DFT results

Compound, Space group, Case, Functional, Remark, Result, experiment
rocksalt yttrium monosulfide, No. 225, uniaxial strain ∥ [110]: -1%, r2SCAN meta-GGA, -, lowest zone-center optical phonon frequency (negative if imaginary) 289.7 cm^-1; λ 0.735; electron mean free path (EMFP) at 300 K 4.093 nm, -
tetragonal K2U3O9, No. 99, -, r²SCAN+U, -, calculated density 6.70 g/cc, -
tetragonal ordered Mg0.5Hg0.5Se, No. 122, -, r²SCAN+rVV10, -, calculated density 5.79 g/cc; E_hull (compound itself excluded from the hull) 36 meV per atom; cohesive energy (E_coh) 2.82 eV per atom, -
trigonal TaRe2, No. 164, -, DFT (PBEsol), -, DOS within ~0.2 eV of EF 0.761 states/eV per atom; mean carrier speed at the Fermi energy 6.256 10⁵ m/s; G_Hill 142.1 GPa; Young's modulus (Voigt–Reuss–Hill average) 371.9 GPa; stiffness matrix element C11 525.8 GPa; stiffness matrix element C12 241.1 GPa, -
tetragonal Rb2SnTe5, No. 140, -, r²SCAN+rVV10, -, calculated density 5.27 g/cc; E_hull (compound itself excluded from the hull) -25 meV per atom; cohesive energy (E_coh) 2.87 eV per atom, Rb2SnTe5 (tetragonal): density = 5.31 g/cm³ (X-ray density)
hexagonal In2PbP2, No. 194, -, r2SCAN meta-GGA, -, calculated density 6.38 g/cc; E_hull (compound itself excluded from the hull) 124 meV per atom; cohesive energy (E_coh) 3.06 eV per atom; density of states at the Fermi level 0.07 per eV per atom, -
rock-salt PbSe, Fm-3m, -, DFT (PBEsol), -, bulk modulus K 54 GPa, "bulk modulus = 47.7 GPa (cubic, from elastic constants)"
tetragonal sodium thioantimonate, -, -, r²SCAN+rVV10, -, calculated density 2.92 g/cc; E_hull (compound itself excluded from the hull) -20 meV per atom; cohesive energy (E_coh) 3.26 eV per atom, -
tetragonal Ba2CuO2I2, No. 139, -, r2SCAN meta-GGA, -, average volume per atom 26 Å³ per atom, -
L12 scandium trialuminide, -, -, WC, doubtful: it includes the strain energy of another functional's geometry, enthalpy of formation -0.5 eV per atom, "formation enthalpy = -174 kJ/mol (L12 ordered cubic, 300 K)"
tetragonal Zr3Cu, No. 123, -, r2SCAN meta-GGA, -, bulk resistivity at room temperature 46 μΩ-cm, -
α-ferric oxide, No. 167, transition: Néel, "r²SCAN+U fit to orders, Monte Carlo", -, Néel temperature from energy mapping 783 K, "Néel temperature = 690 °C, or 963 K (hematite (α), approximate)"
trigonal GeBrCl4, No. 147, "gap: HSE06, wavelength: 589, thickness: 500", "an independent-particle absorption spectrum (r²SCAN, shifted to HSE06's gap)", -, computed offset of the absorption edge above Eg 2.17 eV; linear absorption coefficient at a wavelength of 589 nm 0.00 per μm; photovoltaic efficiency limit for an absorber thickness of 500 nm 0.1 %; n at 589 nm 1.65; birefringence at a wavelength of 589 nm 0.107, -
cubic Zr3Hg, No. 223, "wavelength: 633, thickness: 10", "PBEsol, for the best-conducting or the mean polarisation", above a zero of ε1 at 0.40 eV that is too damped to count, energy of the first plasmon for the polarisation of highest conductivity or averaged over polarisations 15.30 eV, -
orthorhombic CrReO4, No. 65, -, r²SCAN+U, -, calculated density 8.00 g/cc; E_hull (compound itself excluded from the hull) 51 meV per atom; density of states at the Fermi level 0.07 per eV per atom, -
rhombohedral magnesium germanium phosphide, No. 166, -, DFT (PBEsol), -, average volume per atom 18 Å³ per atom, -
orthorhombic K3TaTe2Se2, No. 42, -, HSE06 hybrid DFT, -, computed Eg (direct) 2.23 eV, -
LuNpN2, R-3m, -, r2SCAN meta-GGA, -, maximum local moment m_max 2.98 μ_B, -
Au2PbP2, Cmcm, -, r²SCAN+rVV10, -, enthalpy of formation -0.2 eV per atom, -
orthorhombic ZrIrAs, No. 62, spin polarization neglected, DFT (PBE), -, average volume per atom 17 Å³ per atom, -
W2GeSi3, Cm, -, r2SCAN meta-GGA, -, average volume per atom 14 Å³ per atom, -
LiOH·3H2O, P1, -, r²SCAN+D4, -, average volume per atom 7 Å³ per atom, -
tetragonal K2CuZnTe4, No. 119, -, r2SCAN meta-GGA, -, enthalpy of formation -0.7 eV per atom, -
trigonal ordered MoS1.5Se0.5, No. 156, +2.4% shear deformation between [11-20] and [0001], PBE+D3(BJ), -, lowest zone-center optical phonon frequency (negative if imaginary) 32.74 cm^-1, -
Li3NbO4, Fmm2, -, r2SCAN meta-GGA, -, enthalpy of formation -2.6 eV per atom, -
Chevrel-phase Mo3Te4, -, -, r²SCAN+D4, -, average volume per atom 26 Å³ per atom, "volume = 24.94 Å³/atom (293 K, diffraction)"
As2Te3, C2/m, "sheet, 2 layers", PET-OMat-S+D3(BJ) (machine-learned potential), -, cleavage energy 0.6 J/m², -
L12 ZrRh3, No. 221, -, r2SCAN meta-GGA, -, enthalpy of formation -0.7 eV per atom, -
tetragonal TaSiAs, No. 129, -, r²SCAN+rVV10, -, intraband plasma frequency maximised over crystal directions 3.07 eV; plasma frequency spread Δωp (max − min) 0.47 eV, -
defect chalcopyrite mercury thiogallate, -, -, r2SCAN meta-GGA, -, calculated density 4.85 g/cc; E_hull (compound itself excluded from the hull) -28 meV per atom; cohesive energy (E_coh) 3.24 eV per atom, density = 5 g/cm³ (defect chalcopyrite)
orthorhombic SrCdIn, No. 62, -, r2SCAN meta-GGA, -, flat-surface solar absorptance 42 %; plasmonic quality factor −ε1/ε2 at 300 nm 0.86; reflectance R at λ = 300 nm 56 %; daylight transmittance at a film thickness of 10 nm 27 %, -
tetragonal BaSrRh4Ge4, No. 123, spin polarization neglected, r2SCAN meta-GGA, -, bulk modulus K 77 GPa, -